{"compound": "Ti2USrO6", "space_group": "Pmn2_1, No. 31", "system": "compare: mixture", "method": "GGA-PBE", "V_atom (PBE) [Å³ per atom]": 12.16, "formation energy ΔEf at the Perdew–Burke–Ernzerhof level [eV/atom]": -2.974, "largest atom-resolved magnetic moment from GGA-PBE [μB]": 1.95}
{"compound": "TaO2", "space_group": "P2_1/c, No. 14", "system": "compare: mixture", "method": "GGA-PBE", "V_atom (PBE) [Å³ per atom]": 11.88, "formation energy ΔEf at the Perdew–Burke–Ernzerhof level [eV/atom]": -2.589, "measured": "TaO2 (I41/a): volume = 11.31 Å³/atom (diffraction)"}
{"compound": "InCdNi3S2", "space_group": "R-3m, No. 166", "system": "compare: mixture", "method": "GGA-PBE", "V_atom (PBE) [Å³ per atom]": 16.65, "formation energy ΔEf at the Perdew–Burke–Ernzerhof level [eV/atom]": -0.389}
{"compound": "NbK4Sb3O12", "space_group": "R-3m, No. 166", "system": "compare: mixture", "method": "GGA-PBE", "V_atom (PBE) [Å³ per atom]": 15.09, "formation energy ΔEf at the Perdew–Burke–Ernzerhof level [eV/atom]": -1.782}
{"compound": "RhKP", "space_group": "P4/nmm, No. 129", "system": "compare: mixture", "method": "GGA-PBE", "V_atom (PBE) [Å³ per atom]": 27.31, "formation energy ΔEf at the Perdew–Burke–Ernzerhof level [eV/atom]": -0.647}
{"compound": "MnUSbN", "space_group": "P4/nmm, No. 129", "system": "compare: mixture", "method": "GGA-PBE", "V_atom (PBE) [Å³ per atom]": 17.99, "formation energy ΔEf at the Perdew–Burke–Ernzerhof level [eV/atom]": -0.649, "largest atom-resolved magnetic moment from GGA-PBE [μB]": 3.07}
{"compound": "Zn2Ba", "space_group": "Imma, No. 74", "system": "compare: mixture", "method": "GGA-PBE", "V_atom (PBE) [Å³ per atom]": 26.61, "formation energy ΔEf at the Perdew–Burke–Ernzerhof level [eV/atom]": -0.205}
{"compound": "CuNaS", "space_group": "P4/nmm, No. 129", "system": "compare: mixture", "method": "GGA-PBE", "V_atom (PBE) [Å³ per atom]": 17.07, "formation energy ΔEf at the Perdew–Burke–Ernzerhof level [eV/atom]": -0.625}
{"compound": "NiAs-type RhTe", "system": "compare: structure", "method": "GGA-PBE", "V_atom (PBE) [Å³ per atom]": 20.35, "formation energy ΔEf at the Perdew–Burke–Ernzerhof level [eV/atom]": -0.295, "measured": "volume = 19.51 Å³/atom (diffraction)"}
{"compound": "ZnSiO3", "space_group": "Cmme", "system": "compare: mixture", "method": "GGA-PBE", "V_atom (PBE) [Å³ per atom]": 14.38, "formation energy ΔEf at the Perdew–Burke–Ernzerhof level [eV/atom]": -2.225, "measured": "ZnSiO3 (C2/c): volume = 11.05 Å³/atom (diffraction); ZnSiO3 (phase not stated): formation enthalpy = -1260 kJ/mol (298 K)"}
{"compound": "Ta4TiN5", "space_group": "P6_3/mmc, No. 194", "system": "compare: mixture", "method": "GGA-PBE", "V_atom (PBE) [Å³ per atom]": 10.62, "formation energy ΔEf at the Perdew–Burke–Ernzerhof level [eV/atom]": -1.227, "largest atom-resolved magnetic moment from GGA-PBE [μB]": 0.00}
{"compound": "IrZrSi", "space_group": "Pnma, No. 62", "system": "compare: elements", "method": "GGA-PBE", "V_atom (PBE) [Å³ per atom]": 16.21, "formation energy ΔEf at the Perdew–Burke–Ernzerhof level [eV/atom]": -1.125}
{"compound": "La(CN2)I", "space_group": "P21/m", "system": "compare: mixture", "method": "GGA-PBE", "V_atom (PBE) [Å³ per atom]": 23.19, "formation energy ΔEf at the Perdew–Burke–Ernzerhof level [eV/atom]": -0.956}